Computed values

* La2VIr3P4 (P-4m2): DFT-r2SCAN net moment 0.0 μB/atom
* Ga-doped NiSi(010)/Si(001) interface (Ga on Si site), 0.84×10¹⁴ cm⁻²: DFT-r2SCAN (remark: an idealized interface; this method failed its lab check) segregation energy (from the interior of Si) -0.92 eV, segregation energy (from the interior of NiSi) -0.22 eV, shift of the electron barrier (doped less clean) 0.02 eV
* K2Ti(OH)6 (R-3): r2SCAN+rVV10 calculated layer band gap 4.32 eV
* SrInBi (Pnma): r2SCAN+rVV10 states at the Fermi level per eV per atom of its element (Sr 4d) 0.094, states at the Fermi level per eV per atom of its element (In 5s) 0.057, states at the Fermi level per eV per atom of its element (In 5p) 0.15, states at the Fermi level per eV per atom of its element (Bi 6s) 0.017, states at the Fermi level per eV per atom of its element (Bi 6p) 0.12
* CaMn2O4-type Mn3O4: r2SCAN+U distance to the next valence band of its spin 0.00 eV
* Ca3Co4Si4 (I-43m): DFT-r2SCAN unscreened plasma energy of free electrons 2.23 eV, lowest plasmon 15.79 eV, sunlight absorbed by an opaque piece 51 %, daylight through a 10 nm film 33 %, mean interband ε2 from 800 to 2500 nm 23
* Cu3(SeO3)2Cl2 (P-1): DFT-r2SCAN shear modulus 17.5 GPa, Young's modulus 45.6 GPa, Poisson ratio 0.30, density 4.18 g/cm³, hydrostatic bulk modulus 28.5 GPa, universal anisotropy index 4.0
* Hf3ZnN (Cmcm): DFT-r2SCAN states at Fermi level with spin-orbit coupling 0.61 per eV per atom, cohesive energy with spin-orbit coupling 5.85 eV/atom
* Ca2ZnAl3 (Cm): DFT-r2SCAN elastic constant (C44) 46.6 GPa, elastic constant (C55) 34.0 GPa, elastic constant (C66) 46.5 GPa, elastic constant (C15) 1.7 GPa, elastic constant (C25) 3.8 GPa, elastic constant (C35) -0.5 GPa
* wurtzite BAs (P63mc), -4.5% [0001] uniaxial strain: DFT-PBEsol volume 13 Å³/atom; vs experimental value: unstrained BAs (F-43m): volume 13.63 Å³/atom (diffraction)
* Cs2NbF6 (C2/m): DFT-r2SCAN net moment 0.1 μB/atom
* Li11RhMo6O24 (P1): DFT-HSE06 (remark: the magnetic order is undecided) net moment 0.0 μB/atom
* VSbO2F6 (P-1): r2SCAN+rVV10 gap slope with pressure -95.8 meV/GPa, calculated gap slope with log volume 1.54 eV, calculated least direct gap slope with log volume 1.37 eV, hydrostatic bulk modulus 16.1 GPa
* HfTiAu (P4/nmm): DFT-r2SCAN states at the Fermi level per eV per atom of its element (Hf 5d) 0.47, states at the Fermi level per eV per atom of its element (Ti 3d) 0.75, states at the Fermi level per eV per atom of its element (Au 5d) 0.045
* Zr4FeZn3 (P4/mmm): DFT-r2SCAN mean Bader basin volume (Zr) 16.2 Å³, mean Bader basin volume (Fe) 19.1 Å³, mean Bader basin volume (Zn) 19.8 Å³
* Ga7S10 (R32), neutral vacant S site, 9e (0.18, 0, 0.5), S-rich environment: DFT-r2SCAN defect formation energy 1.7 eV
* NH4CuPO4·H2O (Pmn21): r2SCAN+U+rVV10 other spins edge below the valence band top 0.41 eV, other spins edge above the conduction band bottom 2.65 eV
* SnAs3 (Pmm2): DFT-PBEsol energy of formation 0.0 eV/atom
* CuMnCrSe4 (Imma): DFT-r2SCAN plasma frequency 2.03 eV, rms Fermi velocity 3.27 ×10⁵ m/s, resistivity times mean free path 40.9 ×10⁻¹⁶ Ω m², lowest plasma frequency 1.75 eV, highest plasma frequency 2.46 eV, resistivity times mean free path along best axis 29.2 ×10⁻¹⁶ Ω m²
* ordered SnSe0.5Te0.5, 2D form: GW (G₀W₀@r2SCAN) share of 589 nm light that the free film absorbs 32.47 %, share of 193 nm light that the free film absorbs 8.999 %
* V3IrAl2 (P6/mmm): DFT-PBEsol energy of formation -0.3 eV/atom
* ZrNiAu (I4mm): DFT-r2SCAN reflectance (450 nm) 49 %, reflectance (550 nm) 50 %, reflectance (633 nm) 48 %, reflectance (650 nm) 48 %
* CaV2O6 (I4mm): DFT-HSE06 calculated least direct gap 1.25 eV, density 3.38 g/cm³, energy above competing phases 153 meV/atom
* Ag2CuPO4 (P1), +1.6% [001] uniaxial strain: LAK mean electron mass 0.86 m_e